Hf<sub>2</sub>TaNbC<sub>4</sub> [#74], Cu as a dilute alloying solute; r2SCAN; E<sub>sol</sub>(Cu) 3.15 eV; heat of solution of copper at its solubility limit 3.15 eV; relaxation volume of the Cu solute 8.7 Å³; heat of solution at saturation minus that from the element 0.00 eV
KVS2O8 [C2/m], neutral O vacancy (site 3 of 3), 36-atom cell, from the pure elements; PBEsol; formation enthalpy 3.1 eV
Ni(001) deposited on TiN(001); r²SCAN+rVV10; work of separation 2.92 J/m^2; work of adhesion (limited to the metal's work of cohesion) 2.92 J/m^2; equilibrium contact angle 90 °; interlayer distance at the interface 1.97 Å
K<sub>3</sub>Tl<sub>3</sub>PbBr<sub>8</sub> [#166]; r²SCAN shifted to the HSE06 gap+SOC; lowest photon energy with direct absorption coefficient α<sub>dir</sub> ≥ 1 μm⁻¹ 3.91 eV; calculated absorption onset relative to the band gap 0.21 eV; lowest photon energy with direct absorption coefficient α<sub>dir</sub> ≥ 10 μm⁻¹ 3.98 eV; α<sub>dir</sub>(589 nm) 0.00 per μm; theoretical maximum power conversion efficiency of a 0.5 μm thick solar cell from direct absorption 0.1 %
calcium tungstate(100) surface [#141], 11.0 Å slab; HSE06; nearest-neighbor distance averaged over all atoms 1.863 Å; vertical distance between the film's topmost and bottommost nuclei 9.999 Å; smallest interatomic separation 1.743 Å
double perovskite Ba<sub>2</sub>NiMoO<sub>6</sub> [#225]; r²SCAN+rVV10; max. atomic moment 1.66 μB; magnetization 0.00 T; energy of the lowest non-ferromagnetic order relative to the ferromagnetic state -28 meV per magnetic atom [expt.: ordered moment 2.04 μB (for Ni, neutron powder diffraction)]
LaCrF6 [Fm-3m]; optPBE-vdW; magnetic moment per atom 0.4 Bohr magnetons per atom
Rb<sub>3</sub>Ag<sub>2</sub>PuCl<sub>9</sub> [#12]; r²SCAN+rVV10; electron effective mass 4.60 m_0
Mn<sub>5</sub>SnO<sub>12</sub> [#12]; r²SCAN+U+rVV10 shifted to the HSE06 gap; refractive index at 589 nm normal to the ab plane 2.19; refractive index n along [100] at λ = 589 nm 2.75; n (E ∥ b, λ = 589 nm) 2.75
Nb<sub>2</sub>Cr<sub>2</sub>C<sub>3</sub> [#12]; PBEsol; bulk modulus B<sub>0</sub> 256 GPa
hexagonal AlN(11-20)/cubic C(110) interface; r²SCAN+rVV10; work of separation 2.40 J/m^2; shortest interfacial contact distance 1.45 Å
tetragonal barium molybdate, La<sub>Ba</sub>; r²SCAN with HSE06 band edges (remark: further charges may be stable); emission FWHM at 300 K for hole capture in charge state 0 0.71 eV